DFT results

tetragonal cerium rhodium germanide (CeRhGe3) [I4mm, No. 107] by r2SCAN meta-GGA -> largest spin moment within a sphere 0.96 μB; vs lab value: ordered moment 0.45 μB (for Ce, the amplitude of a spin-density wave, at 1.5 K, by neutron diffraction, on a powder)
LaTa2Fe9 [R-3m] by r2SCAN with spin–orbit coupling -> orbital moments (spins along c, Ta) -0.046 μB, orbital moments (spins along a, Ta) -0.046 μB
HfNbB4 [Immm] by r2SCAN meta-GGA -> quadrupole coupling size (Nb) 32.9 MHz, highest NQR line (Nb) 5.48 MHz, field gradient Vzz (B) 0.19 ×10²¹ V/m², field gradient's asymmetry (B) 0.94, quadrupole coupling size (B) 0.184 MHz, highest NQR line (B) 0.105 MHz
trigonal CsRbB2Br8 [P-3, No. 147] by HSE06 hybrid DFT -> calculated least direct gap 6.01 eV, calculated band gap with spin-orbit coupling 5.85 eV, calculated least direct gap with spin-orbit coupling 5.87 eV
tetragonal Ba2TaSe2S2 [I4/mmm, No. 139] by r2SCAN+rVV10 -> net moment 0.00 μB/atom
SrCaAl4O8 [Imm2] by r2SCAN meta-GGA -> bulk over shear modulus 1.79, longitudinal sound speed 7.05 km/s, transverse sound speed 3.99 km/s, mean sound speed 4.43 km/s, Debye temperature 566 K, minimum lattice thermal conductivity 1.5 W/(m K)
AuZnBi [Cmcm] by r2SCAN+rVV10 -> calculated band gap with spin-orbit coupling 0.00 eV
monoclinic In-Ga-Sn compound In5Ga2Sn2 [C2/m, No. 12] by r2SCAN meta-GGA -> unscreened plasma energy of free electrons 5.65 eV, least unscreened plasma energy over polarisations 5.02 eV, lowest plasmon 12.06 eV, plasmonic quality −ε1/ε2 at 633 nm 1.1, sunlight absorbed by an opaque piece 19 %, daylight through a 10 nm film 13 %